DFT (PBEsol) run on Zr2InC MAX phase, neutral indium monovacancy (V_In), 32-site supercell finished: average outward relaxation of the first-neighbor shell around the defect = -0.003 Å, max. displacement of host atoms = 0.027 Å
DFT (r2SCAN) run on Hf3Ni4Sb4 (P-43m) finished: theoretical density = 9.55 g cm⁻³, decomposition energy (negative if stable) = 25 meV per atom, cohesive energy = 5.00 eV atom⁻¹
DFT (PBEsol) run on Au (Fm-3m) finished: average DOS within approximately ±0.4 eV of the Fermi level = 0.304 states/eV per atom, G_Hill = 24.27 GPa, E_Hill = 69.59 GPa, elastic stiffness constant C11 = 193.7 GPa, elastic stiffness constant C12 = 166.0 GPa, elastic stiffness constant C44 = 35.31 GPa; vs experimental value: shear modulus = 28 GPa (hard), Young's modulus = 78.5 GPa (300 K), C11 = 191 GPa (cubic, single crystal, 298 K, adiabatic), C12 = 157 GPa (fcc, single crystal, 298 K), C44 = 45.4 GPa (single crystal, 0 K)
DFT (r2SCAN) run on sodium auride (NaAu) (P63/mmc) finished: magnetic moment per atom = 0.00 μB per atom